crystal  space group  system  functional  remark  result  lab value
single-layer MoSSe (S side down) in contact with TiN(100)  -  -  r²SCAN+rVV10  -  unrelaxed separation energy per unit area 0.789 J/m²; equilibrium interlayer distance deq 2.891 Å; work function Φ of the contact 2.868 eV; vacuum-level shift ΔE_vac upon sheet adsorption 0.975 eV  -
Y3Zn7Ga4  C2/m, monoclinic  -  DFT (r2SCAN)  -  elastic stiffness C11 181 GPa; elastic stiffness C12 47.1 GPa; elastic stiffness C13 25.5 GPa; elastic stiffness C22 172 GPa; elastic stiffness C23 58.1 GPa; elastic stiffness C33 162 GPa  -
Ca8Rh2Cu  Cm  -  DFT (r2SCAN)  -  intraband plasma frequency 2.24 eV; square root of the mean-square Fermi velocity 3.23 ×10⁵ m/s; ρ·λ 33.8 ×10⁻¹⁶ Ω m²; minimum unscreened plasma frequency 2.02 eV; ħω_p (max) 2.51 eV; ρ0λ along the best axis 26.8 ×10⁻¹⁶ Ω m²  -
euclase (BeAlSiO4(OH))  -  -  revPBE  -  stiffness matrix element C33 284 GPa; stiffness matrix element C44 95.8 GPa; stiffness matrix element C66 73.6 GPa  -
RbSn2Br5  I4/mcm, tetragonal  (001) surface, top layer half a layer of Sn2Br, then 2 Br, from the bulk band edges  hybrid DFT (HSE06)  -  surface ionization potential (IP) 6.34 eV  -
CaPdSeO6  P312, trigonal  -  DFT (r2SCAN)  -  highest thickness-shear piezoelectric coupling K² 0.9 %; largest effective transverse piezoelectric coefficient of a clamped film 0.40 C/m²; largest energy harvesting figure of merit e31,f²/ε 1.5 GPa  -
Sc4CuAl7  R-3m, rhombohedral  -  DFT (r2SCAN)  the magnetic order is undecided  maximum magnetic moment on an individual atom 0.15 Bohr magnetons; μ_0M_s 0.05 T; spin polarization ratio at the Fermi energy (absolute value) 6 %; energy of the lowest non-ferromagnetic order relative to the ferromagnetic state 2 meV per magnetic atom  -
C2H6KN4O4P  Fdd2, orthorhombic  electrons  HSE06 + SOC  The electrons are so heavy that they may hop rather than move in bands, which the calculation assumes  300 K Seebeck coefficient when doped to 1e+18 carriers per cubic centimeter -787 μV K⁻¹; 300 K Seebeck coefficient when doped to 1e+19 carriers per cubic centimeter -588 μV K⁻¹; 300 K Seebeck coefficient when doped to 1e+20 carriers per cubic centimeter -390 μV K⁻¹; 300 K Seebeck coefficient when doped to 1e+21 carriers per cubic centimeter -189 μV K⁻¹  -
Co3Mn3Sn2O16  Cm, monoclinic  -  r²SCAN+U  -  pressure derivative of the band gap -1.7 meV/GPa; theoretical hydrostatic deformation potential of the gap (dE_g/dlnV) 0.25 eV; theoretical volume deformation potential of the minimum direct band gap 0.35 eV; normalized volume derivative of the magnetic moment, (V/M)(dM/dV) 0.57; bulk modulus 146 GPa  -
AgZn2GaSe4  Pm, monoclinic  electrons  r²SCAN + SOC  The undoped crystal's own electrons and holes change the coefficient by 10 μV/K or more up to 10¹⁸ per cm³ at 300 K, up to 10¹⁹ at 600 K and up to 10¹⁹ at 900 K, and the second set's often at heavier doping and lower temperature too. Those values hang on the gap, and on giving electrons and holes the same relaxation time. r2SCAN usually makes a gap too narrow. HSE06 gives these bands a gap of 0.53 eV  maximum S²σ/τ at room temperature for abs(S) ≥ 100 μV/K 0.79 ×10¹⁰ W/(m K² s); maximum S²σ/τ at 900 K for abs(S) ≥ 100 μV/K 5.9 ×10¹⁰ W/(m K² s)  -
VNi4Pt  P21/m, monoclinic  -  DFT (r2SCAN)  -  average partial charge on vanadium by Bader partitioning 1.22 e; average partial charge on nickel by Bader partitioning -0.09 e; average partial charge on platinum by Bader partitioning -0.85 e  -
V3Al2N  P4132, cubic  -  DFT (r2SCAN)  -  bulk modulus B0 207 GPa  -
CdBeS2  P-4m2, tetragonal  at 300 kelvin  DFT (r2SCAN)  -  phonon frequency at which cumulative κ_lat reaches 50% of the total 53 1/cm; phonon frequency at which cumulative κ_lat reaches 90% of the total 188 1/cm  -
Ti8Ga4C3N  P-3m1, trigonal  -  DFT (r2SCAN)  -  lightness in the CIE L*a*b* color space 77; CIELAB a* -2; colour coordinate b* 5; C* (CIELAB color) 6  -
InAl(BO3)2  R-3, rhombohedral  holes  HSE06 + SOC  -  300 K Seebeck coefficient when doped to 1e+18 carriers per cubic centimeter 784 μV K⁻¹; 300 K Seebeck coefficient when doped to 1e+19 carriers per cubic centimeter 586 μV K⁻¹; 300 K Seebeck coefficient when doped to 1e+20 carriers per cubic centimeter 389 μV K⁻¹; 300 K Seebeck coefficient when doped to 1e+21 carriers per cubic centimeter 203 μV K⁻¹  -
rutile (TiO2)  -  O vacancy defect (VO)  DD-RSH-CAM  further charges may be stable  spectral width of the emission at room temperature (h⁺ capture, initial q = +1) 0.72 eV  -
Ho8Cr7SbO32  I222, orthorhombic  -  r²SCAN+U  4f levels left out  theoretical energy gap 0.39 eV  -
Ni3Cu  P-6m2, hexagonal  -  DFT (r2SCAN)  -  Ni-3d N(EF) per eV per Ni atom 0.89; Cu-3d N(EF) per eV per Cu atom 0.11  -
La8FeAg2  C2/m  -  DFT (r2SCAN)  -  μ_0M_s 0.086 T; spin polarization P at the Fermi energy -10 %  -
Ba3Y2OsO9  P-3m1, trigonal  -  DFT (r2SCAN)  -  mean-field transition temperature TMF 194 K; θCW 194 K; bandwidth of the spin-wave dispersion 78 meV  -
Ru  Fm-3m, cubic  -0.5% (111) biaxial strain  rSCAN  -  mean atomic volume 13.5 Å³/atom  unstrained Ru (P63/mmc): volume 13.57 Å³/atom (diffraction)
AgAl3P2Te2  P-4m2, tetragonal  (001) surface  DFT (r2SCAN)  may be polar  surface energy per unit area 0.85 J/m²  -
LiScNiGa  F-43m, cubic  -  DFT (r2SCAN)  -  enthalpy of formation -0.48 eV atom⁻¹  -
SrNi2Sb2  P4/nmm, tetragonal  -  DFT (r2SCAN)  -  DOS at EF with SOC 0.61 per eV per atom  -
Mg3MoN4  Pmn21, orthorhombic  H interstitial (H_{i})  r²SCAN with HSE06 band edges  -  charge-state transition level (+1/-1) referenced to the VBM 2.95 eV; charge-state transition level (+1/-1) under the CBM 1.30 eV  -
amorphous SiO2  -  Mo on Si's site  hybrid DFT (HSE06)  this method missed its lab check; a learned potential made the glass; HSE06 spreads holes too much in silica  site-to-site standard deviation of the vertical transition level (+2 → +1) relative to the valence band maximum 0.63 eV; site-to-site standard deviation of the vertical transition level (+1 → +2) relative to the valence band maximum 0.28 eV; site-to-site standard deviation of the vertical transition level (+1 → 0) relative to the valence band maximum 0.15 eV; site-to-site standard deviation of the vertical transition level (0 → +1) relative to the valence band maximum 0.10 eV; site-to-site standard deviation of the vertical transition level (-1 → 0) relative to the valence band maximum 0.44 eV  -
Co73Nb16Si11 metallic glass  -  -  DFT (r2SCAN)  a learned potential made the glass  harmonic specific heat at 100 K 0.220 J/(g K); harmonic specific heat at 150 K 0.298 J/(g K); harmonic specific heat at 200 K 0.338 J/(g K); harmonic specific heat at 250 K 0.361 J/(g K); harmonic specific heat at room temperature 0.374 J/(g K); harmonic specific heat at 400 K 0.389 J/(g K)  -
Mg2MnHfO6  R3  at 300 K  r²SCAN+U  -  lattice heat conductivity 9.6 W m-1 K-1; isotope-pure lattice thermal conductivity (LTC) 9.7 W m-1 K-1; lattice thermal conductivity at a crystallite size of 100 nm 5.1 W m-1 K-1; lattice thermal diffusivity αL 3.3 mm²/s; volumetric specific heat at constant volume 2.94 MJ/(m³ K); heat-capacity-weighted anharmonic linewidth-to-frequency ratio in percent 1.3  -
Sr2AlMoO6  I4/mmm, tetragonal  -  r²SCAN+U  without LO-TO splitting  highest Γ-point phonon frequency 852 1/cm  -
MnOsAl  P4/nmm, tetragonal  -  MACE-MPA-0 (machine-learned potential)  -  Hill-averaged shear modulus GH 113.0 GPa; VRH Young's modulus 288.4 GPa; stiffness matrix element C11 456.5 GPa; stiffness matrix element C12 67.94 GPa; stiffness matrix element C13 182.6 GPa; stiffness matrix element C33 217.7 GPa  -
CaAlSiO4F  C2/c  -  diffusion Monte Carlo on cohesion (with LDA's fixed nodes, against r²SCAN)  -  change in cohesive energy on going from DFT to diffusion QMC -0.02 eV atom⁻¹  -
V3Te2  I4/mmm, tetragonal  -  r²SCAN+rVV10  -  enthalpy of formation -0.26 eV atom⁻¹  -